Q: What does PBEsol give for Ni7Pt2Pd2 (space group C2/m, No. 12) (on the lattice of Co2Pt2Ni7)?
A: The D(E) averaged from about 0.4 eV below to about 0.4 eV above EF is 1.449 states/eV per atom, the spin polarization near EF is -44.89 % and the largest local magnetic moment (spin contribution) is 0.670 μB.

Q: What does r2SCAN give for BiGa4Pd15 (space group P4/mmm, No. 123)?
A: The 6s orbital population per Bi atom (occupied states) is 1.7, the occupied Bi 6s band centre relative to EF is -11.20 eV, the 6p orbital population per Bi atom (occupied states) is 2.9 and the occupied Bi 6p band centre relative to EF is -4.66 eV.

Q: What does r²SCAN+rVV10 give for C24H36F3NO2 (space group P1, No. 1)?
A: The me* at 9° from b is 4.8 m_e, the electron mass 18° off the c-axis is 14 m_e and the effective mass of conduction electrons along a direction inclined 13° to the reciprocal lattice vector a* is 21 m_e.

Q: What does PBEsol give for CuKCs2F6 double perovskite (-0.8% biaxial strain in the (111) plane)?
A: The lowest zone-center optical phonon frequency (negative if imaginary) is 62.64 1/cm.

Q: What does r²SCAN+rVV10 with HSE06 band edges give for a selenium-on-tellurium antisite in ordered MgTe0.25Se0.75 (space group R3m, No. 160) (in the growth that favours it most)?
A: The ΔEf(q = +1) with the Fermi energy at the VBM is 0.15 eV and the ΔEf(q = 0) with the Fermi energy at the VBM is -0.09 eV.

Q: What does r²SCAN with HSE06 band edges give for chlorine incorporated on the oxygen sublattice in Sn3In4O12 (space group P1, No. 1) (site 1a at 0.48 0.63 0.17, in the growth that favours it most) (remark: further charges may be stable)?
A: The ΔEf(q = 0) with the Fermi energy at the VBM is 1.77 eV.

Q: What does r²SCAN+rVV10 with HSE06 band edges give for a vacant vanadium site in sulvanite-type VCu3Te4 (in the growth that favours it most) (remark: further charges may be stable)?
A: The ΔEf(q = +1) with the Fermi energy at the VBM is 1.37 eV, the ΔEf(q = 0) with the Fermi energy at the VBM is 1.59 eV, the ΔEf(q = -1) with the Fermi energy at the VBM is 2.12 eV, the ΔEf(q = -2) with the Fermi energy at the VBM is 2.92 eV, the ΔEf(q = -3) with the Fermi energy at the VBM is 4.22 eV and the ΔEf(q = -4) with the Fermi energy at the VBM is 5.71 eV.

Q: What does r2SCAN give for ZnAgIrMg (space group F-43m, No. 216)?
A: The average atomic basin volume of magnesium from Bader analysis is 5.1 Å3, the average atomic basin volume of iridium from Bader analysis is 24.8 Å3, the average atomic basin volume of silver from Bader analysis is 18.3 Å3 and the average atomic basin volume of zinc from Bader analysis is 12.0 Å3.

Q: What does r²SCAN+rVV10 give for C9H20N2O4 (space group P21, No. 4)?
A: The distance to the convex hull is 71 meV atom⁻¹, the E_coh is 4.35 eV per atom and the density is 1.33 g/cm^3.

Task: estimate the r²SCAN+rVV10 result for Cs2AgVS4 (space group Fddd).
Answer: Pugh ratio (K/G) 2.87, vl 2.79 km s⁻¹, transverse acoustic velocity 1.36 km s⁻¹, Debye-averaged speed of sound 1.53 km s⁻¹, Debye temperature 146 K and minimum lattice thermal conductivity 0.32 W/mK

Task: estimate the r²SCAN+rVV10 result for the 121Sb Mössbauer spectrum of GdSbBr6 (space group C2).
Answer: chemical isomer shift of antimony with respect to InSb -9.74 mm/s, antimony nuclear quadrupole coupling e²Qq 0.20 mm/s, Vzz at the Sb nucleus -0.44 ×10²¹ V/m² and ηQ(Sb) 0.46

Task: estimate the r2SCAN result for Zn3IrRh2Zr3 (space group P-62m, No. 189).
Answer: Vzz at the Zn nucleus -1.42 ×10²¹ V/m², ηQ(Zn) 0.93, magnitude of CQ(Zn) 4.19 MHz and highest pure quadrupole resonance frequency of zinc 1.12 MHz

Q: What does r2SCAN give for NbPSe (space group Immm, No. 71)?
A: The room-temperature resistivity is 55.0 uOhm cm.

Task: estimate the r2SCAN result for RuNiCaB2 (space group I-4m2, No. 119).
Answer: ħΩ_p 2.0 eV, square root of the mean-square Fermi velocity 0.39 ×10⁶ m/s, N(EF) for both spins 0.13 per eV per atom, electron–phonon coupling constant λ 0.17, electron–phonon transport coupling constant λtr 0.18 and phonon energy at which the cumulative transport electron-phonon coupling reaches half its total 23 meV

Task: estimate the r2SCAN result for Au3Dy3Sb4 (space group I-43d, No. 220).
Answer: avg. on-site spring constant k of Dy 82 N/m, avg. on-site spring constant k of Au 113 N/m and avg. on-site spring constant k of Sb 116 N/m

Q: What does r2SCAN give for ZnMg2La (space group F-43m, No. 216)?
A: The free-carrier plasma frequency is 4.43 eV, the vF,rms is 6.36 ×10⁵ m/s and the λ × ρ0 is 16.1 ×10⁻¹⁶ Ω m².

Task: estimate the r2SCAN result for BiInNi2Zr2 (space group I-42d, No. 122).
Answer: Zr-projected ⟨ωph⟩ 167 1/cm, Ni-projected ⟨ωph⟩ 193 1/cm, In-projected ⟨ωph⟩ 140 1/cm and Bi-projected ⟨ωph⟩ 110 1/cm

Task: estimate the r²SCAN+rVV10 result for the (10-1) surface of C5H6O6U (space group P21/c) (ending in half a plane of O over H (out of HCO2), O (out of UH2C3O2), half a plane of H, UH2C3O (out of UH2C3O2), CO, CO2 (out of HCO2), H, half a plane of O and H, from the bulk band edges).
Answer: VBM depth below vacuum 7.91 eV

Task: estimate the r2SCAN result for Sc4Y2S9 (space group P-3c1, No. 165).
Answer: compression modulus 82 GPa

Q: What does SCAN+rVV10 give for DySH (space group P-6m2, No. 187)?
A: The atomic volume is 14.8 A^3/atom.

Q: What does r²SCAN+rVV10 with HSE06 band edges give for BaTiF6 (10-10) covered by BiOF (001)?
A: The band offset VBM(BiOF) − VBM(BaTiF6) is 2.91 eV and the band offset CBM(BiOF) − CBM(BaTiF6) is 0.478 eV.

Q: What does HSE06 give for Cu2Ag7 (space group P-1, No. 2)?
A: The theoretical bandgap is 0.00 eV.

Q: What does r2SCAN give for SnRuSc (space group I4/mmm, No. 139)?
A: The interband part of Im ε(ω) at a photon energy of 0.5 eV is 24, the interband part of Im ε(ω) at a photon energy of 0.75 eV is 12, the interband part of Im ε(ω) at a photon energy of 1 eV is 19, the interband part of Im ε(ω) at a photon energy of 1.25 eV is 16, the interband part of Im ε(ω) at a photon energy of 1.5 eV is 16 and the interband part of Im ε(ω) at a photon energy of 2 eV is 21.

Task: estimate the r2SCAN result for Au4AgPd3 (space group C2/m, No. 12).
Answer: free-carrier plasma frequency 5.95 eV, vF,rms 8.35 ×10⁵ m/s, λ × ρ0 12.5 ×10⁻¹⁶ Ω m², minimum plasma energy ħω_p 4.89 eV, maximum Drude plasma frequency 6.55 eV and electrical resistivity times electron mean free path (ρ·λ) for transport along the best axis 9.41 ×10⁻¹⁶ Ω m²

Q: What does PET-OMat-S (machine-learned potential) give for NiPtCo2Si2 (space group P-4m2, No. 115)?
A: The atomic volume is 13.2 A^3/atom.

Q: What does r2SCAN give for CaCuAu (space group C2/m)?
A: The reflectance dip wavelength is 740 nm and the reflectance at the dip is 51 %.

Task: estimate the r2SCAN result for Co3W (space group Pm-3m, No. 221).
Answer: μ_0M_s 0.26 T and degree of spin polarisation at the Fermi energy -39 %

Task: estimate the PBEsol result for Zn2BaN2 (space group P-3m1, No. 164).
Answer: lowest zone-center optical phonon frequency (negative if imaginary) 92.74 1/cm

Q: What does SOGGA give for Al2Ru5Ta2Ti (space group P4/mmm, No. 123)?
A: The atomic volume is 14.3 A^3/atom.

Task: estimate the r²SCAN+D4 result for a free-standing 2D crystal of ordered In0.25Ga0.75Te0.25Se0.75 (space group Cm, No. 8) (1 layer).
Answer: orientationally averaged effective hole mass (harmonic average) 0.245 m_e

Task: estimate the B3LYP result for γ-PbCsI3.
Answer: a 9.234 Å, unit-cell edge length b 12.809 Å and unit cell dimension c 8.910 Å
When PbCsI3 (Pnma) is measured, a = 10.45, b = 4.796, c = 17.76 Å (single crystal, 295 K, single-crystal X-ray diffraction, on the paper's own axes).

Q: What does r2SCAN give for Sn2NbTi3C2 (space group P3m1, No. 156)?
A: The (ρλ)_max (worst transport axis) is 35.5 ×10⁻¹⁶ Ω m².